First-principles data

Crystal & Symmetry & System & Theory & Remark & Result & measured \\
\hline
LiDySn & P63mc & (0001) surface, ending in half a plane of Dy over 3 Li and, on the other side, ending in half a plane of Dy over Li & r2SCAN & - & avg. surface energy γ$_{s}$ 1.26 J m⁻²; average of the principal surface stresses (mean of both faces, tension positive) 0.1 N/m & - \\
cubic PdIn intermetallic & P2$_{1}$3, no. 198 & (001) slab, 10.4 Å slab & r2SCAN+D3(BJ)-ATM & doubtful & DOS near E$_{F}$ (about ±0.2 eV) 0.323 states/eV per atom & - \\
monoclinic Tl$_{3}$U$_{2}$PuSe$_{6}$ (thallium uranium plutonium selenide) & C2/m, no. 12 & - & r2SCAN+rVV10 & - & plutonium 6d occupation number per atom 2.0; plutonium 5f occupation number per atom 5.4; occupied Pu 5f band centre relative to the VBM -1.06 eV; selenium 4p occupation number per atom 4.4; occupied Se 4p band centre relative to the VBM -3.39 eV & - \\
monoclinic Mg$_{3}$Pt$_{4}$Si$_{2}$ (magnesium platinum silicide) & C2/m, no. 12 & - & r2SCAN & - & small-sphere absorption in water over the 400–700 nm range 20 μm²/μm³; small-sphere absorption in water over the 700–1350 nm range 4.2 μm²/μm³ & - \\
hexagonal Sr$_{2}$PdIn$_{3}$ intermetallic & P6$_{3}$/mmc, no. 194 & - & r2SCAN & - & free-carrier plasma frequency 3.92 eV; RMS Fermi velocity 6.05 ×10⁵ m/s; ρ·λ 20.5 ×10⁻¹⁶ Ω m²; smallest principal plasma frequency 3.44 eV; max. plasma freq. 4.14 eV; ρ$_{0λ}$ along the best axis 19.0 ×10⁻¹⁶ Ω m² & - \\
orthorhombic Nb$_{2}$CoAl$_{3}$ intermetallic & Cmmm, no. 65 & - & r2SCAN & doubtful & formation energy from the elements -0.33 eV per atom & - \\
tetragonal YCu$_{2}$ScO$_{2}$Se$_{2}$ & P4mm, no. 99 & free carriers (electrons) & r2SCAN + spin-orbit coupling & The undoped crystal's own electrons and holes change the coefficient by 10 μV/K or more up to 10¹⁸ per cm³ at 900 K, and the second set's often at heavier doping and lower temperature too. Those values hang on the gap, and on giving electrons and holes the same relaxation time. r2SCAN usually makes a gap too narrow. HSE06 gives these bands a gap of 2.10 eV & Seebeck coefficient at 900 K and a carrier concentration of 1e+18 cm⁻³ -677 μV/K; Seebeck coefficient at 900 K and a carrier concentration of 1e+19 cm⁻³ -491 μV/K; Seebeck coefficient at 900 K and a carrier concentration of 1e+20 cm⁻³ -293 μV/K; Seebeck coefficient at 900 K and a carrier concentration of 1e+21 cm⁻³ -109 μV/K & - \\
rhombohedral HfTi$_{2}$Zn$_{9}$ intermetallic & R$\bar{3}$m, no. 166 & - & r2SCAN & - & abs(m$_{spin}$) on Ti (SOC) 1.00 μ_B & - \\
cubic TaMoCo$_{4}$ intermetallic & F$\bar{4}$3m, no. 216 & - & r2SCAN & - & shortest Co–Co distance 2.37 Å; minimum tantalum–cobalt bond distance d$_{min}$ 2.78 Å; minimum molybdenum–cobalt bond distance d$_{min}$ 2.79 Å & - \\
tetragonal Ti$_{2}$V$_{2}$Co intermetallic & I4/mmm, no. 139 & - & r2SCAN + spin-orbit coupling & - & local orbital moment on Ti for spin quantisation along the c axis -0.006 μ_B; local orbital moment on Co for spin quantisation along the c axis 0.038 μ_B; Ti orbital moment for magnetization along the a axis -0.006 μ_B & - \\
ZnRe2O8·4H2O & P-1 & - & r2SCAN+rVV10 & - & modulus of the rhenium nuclear quadrupole coupling e²Qq/h 186 MHz; highest-frequency Re NQR line 51.6 MHz & - \\
CsC4O2N2H3S & C2/m & - & r2SCAN & - & average net Bader charge per Cs atom 0.88 e; average net Bader charge per C atom 0.85 e; average net Bader charge per O atom -1.29 e; average net Bader charge per N atom -1.34 e; average net Bader charge per H atom 0.38 e; average net Bader charge per S atom -0.14 e & - \\
orthorhombic CoIr$_{5}$ intermetallic & Cmmm, no. 65 & - & r2SCAN & - & bulk elastic modulus 337 GPa & - \\
rhombohedral CdCN$_{2}$ (cadmium cyanamide) & R$\bar{3}$m, no. 166 & -2.4% (0001) biaxial strain & PBEsol & - & mean atomic volume 12.7 A^3/atom & unstrained CdCN2 (R-3m): volume 13.10 Å³/atom (diffraction) \\
VFeSb & P63/mmc & +3% uniaxial strain along [1-100], other dimensions held & WC & doubtful & maximum spin magnetic moment on a single atom 0.001 μ_B; spin polarization around the Fermi energy 16.58 % & - \\
triclinic AgCu$_{6}$VMo$_{5}$O$_{24}$ & P1, no. 1 & - & HSE06 & - & calculated minimum direct band gap 2.44 eV & - \\
rhombohedral CdIn$_{4}$As$_{4}$S & R3m, no. 160 & substitutional F on the S site & HSE06 & - & charge-state transition level (+1/0) referenced to the VBM 0.47 eV; charge-state transition level (+1/0) under the CBM 0.00 eV & - \\
orthorhombic InAl$_{2}$B$_{2}$N$_{5}$ & Imm2, no. 44 & +3% [001] uniaxial strain & HSE06 & without LO-TO splitting & ω$_{max}$(Γ) 959 cm-1 & - \\
Co2TeO3 & C2/c & at 600 K & r2SCAN+U & - & median heat-carrier speed in the least thermally conductive direction 1.1 km/s; median phonon scattering time for heat-carrying modes in the direction of poorest heat conduction 2.0 ps & - \\
tetragonal Ca$_{2}$MgAl intermetallic & P4/mmm, no. 123 & - & r2SCAN & - & colour parameter L* 82; CIELAB red-green coordinate a* 2; color parameter b* 3; C* value in CIELAB color space 3 & - \\
tetragonal ordered InP$_{0.25}$As$_{0.75}$ & P$\bar{4}$m2, no. 115 & - & PET-OMat-S (machine-learned potential) & - & average κ$_{L}$ at 300 K 20.94 W m⁻¹ K⁻¹; in-plane (⊥ c) lattice thermal conductivity at 300 K 21.79 W m⁻¹ K⁻¹; lattice contribution to the c-axis thermal conductivity at 300 K 19.25 W m⁻¹ K⁻¹; average lattice thermal conductivity of the isotopically pure crystal at 300 K 20.97 W m⁻¹ K⁻¹ & - \\
orthorhombic Ca$_{2}$Cu$_{5}$N$_{3}$ (calcium copper nitride) & Amm2, no. 38 & - & r2SCAN & - & density 4.78 g/cm^3; E$_{hull}$ (compound itself excluded from the hull) 164 meV atom⁻¹; cohesive energy 4.03 eV per atom; electronic density of states at the Fermi level N(E$_{F}$) 0.15 per eV per atom & - \\
calcium monocarboaluminate (Ca$_{4}$Al$_{2}$(CO$_{3}$)(OH)$_{12}$·5H$_{2}$O) & - & - & r2SCAN+rVV10 & - & B/G 2.13; compressional wave velocity 5.78 km/s; v$_{t}$ 3.11 km/s; v$_{m}$ 3.47 km/s; Debye characteristic temperature 507 K; κ$_{ph}$,min 1.6 W m⁻¹ K⁻¹ & - \\
rhombohedral Sn$_{2}$PSe & R$\bar{3}$m, no. 166 & - & r2SCAN & - & (ρλ)_max (worst transport axis) 13.7 ×10⁻¹⁶ Ω m² & - \\